Computed values

| compound | symmetry | system | method | remark | highest optical phonon frequency at Γ [cm-1] | experiment |
|---|---|---|---|---|---|---|
| delafossite CuGaO2 | R-3m | +0.5% biaxial strain in the (10-10) plane | HSE06 | without LO-TO splitting | 720 | unstrained CuGaO2 (rhombohedral delafossite, R-3m): highest zone-centre phonon 729 cm⁻¹ (Raman spectroscopy) |
| tetragonal AgGa3P2Se2 | P-4m2 | - | PBEsol | without LO-TO splitting | 363 | - |
| hexagonal ZrCuGe | P63/mmc | - | HSE06 | without LO-TO splitting | 265 | - |
| hexagonal RhB | P63/mmc | - | r2SCAN | without LO-TO splitting | 568 | - |
| orthorhombic TiSbS3 | Pnma | - | r2SCAN+U+rVV10 | without LO-TO splitting | 383 | - |
| rhombohedral MgSnTe2 | R-3m | external pressure of 1.5 GPa | r2SCAN | without LO-TO splitting | 257 | - |
| Na2AgF4 | P21/c | - | r2SCAN | without LO-TO splitting | 461 | - |
| BeCu4S4Te | R3m | - | PBEsol | without LO-TO splitting | 532 | - |
| cubic LaSc3S4 | Pm-3m | -0.75% equibiaxial strain in (001) | MACE-MPA-0 (machine-learned potential) | without LO-TO splitting | 356 | - |
| Hf2NiRuSb2 | I-42d | - | r2SCAN | without LO-TO splitting | 231 | - |
| Y3PdAg2 | P4/mmm | on the lattice of Y3PdZn2 | HSE06 | without LO-TO splitting | 165 | - |
| monoclinic Cd3BiClI2 | Pm | - | LDA+SOC | without LO-TO splitting | 216 | - |
| InGaSb2 | P-4m2 | - | r2SCAN | without LO-TO splitting | 212 | - |
| CaAg3Si2 | P6/mmm | - | PET-OMat-S (machine-learned potential) | without LO-TO splitting | 256 | - |
| rhombohedral B2NAs | R3m | - | PET-OMat-S (machine-learned potential) | without LO-TO splitting | 1065 | - |
| Sr2MgSb2 | Cmc21 | -0.8% uniaxial strain along [001] | HSE06 | without LO-TO splitting | 253 | - |
| cubic PdNi | Pm-3m | - | PET-OMat-S (machine-learned potential) | without LO-TO splitting | 209 | - |
| Ti5CuAl4 | P4/mmm | - | SevenNet-l3i5 (machine-learned potential) | without LO-TO splitting | 322 | - |
| tetragonal Li3Zn | I4/mmm | - | r2SCAN | without LO-TO splitting | 400 | - |
| cubic NbRh2 | Fd-3m | - | r2SCAN | without LO-TO splitting | 345 | - |
| LaPdNiGe2 | P4/nmm | - | SevenNet-l3i5 (machine-learned potential) | without LO-TO splitting | 237 | - |
| NaAlSe2 | P-3m1 | - | PBEsol | without LO-TO splitting | 382 | - |
| monoclinic Ag2CuAl3 | Pm | - | PBEsol | without LO-TO splitting | 344 | - |
| ZrRh2Li | P4/mmm | - | HSE12s | without LO-TO splitting | 453 | - |